Calculated properties

- CaIn2Te3I2 (P3m1): hybrid DFT (HSE06) calculated least direct gap 1.55 eV
- KCuF3 (Pm-3m): hybrid DFT (HSE06) calculated least direct gap 2.18 eV
- Na2UO4 (Pbam): DFT (r2SCAN) calculated least direct gap 2.15 eV
- RbIn2Br6 (P-4): hybrid DFT (HSE06) calculated least direct gap 3.40 eV
- CsBeVO4 (F-43m): hybrid DFT (HSE06) calculated least direct gap 5.12 eV
- La2Mg3P4 (P63/mmc): DFT (r2SCAN) calculated least direct gap 1.15 eV
- SeO2 (P41212): hybrid DFT (HSE06) calculated least direct gap 3.87 eV
- CsLiHfF6 (P312): hybrid DFT (HSE06) calculated least direct gap 9.07 eV, density 4.18 g/cm³, energy above competing phases 7 meV/atom
- SrMgGe (Pnma): hybrid DFT (HSE06) calculated least direct gap 0.38 eV
- BaAu2O4 (I41/a): DFT (r2SCAN) calculated least direct gap 1.89 eV
- rhombohedral β-CuSCN: hybrid DFT (HSE06) calculated least direct gap 3.77 eV; vs expt.: CuSCN (rhombohedral beta-CuSCN, R3m): smallest direct gap 3.84 eV (film, UV-vis absorption)
- K2AlCrF6 (Fm-3m): r2SCAN+U calculated least direct gap 0.12 eV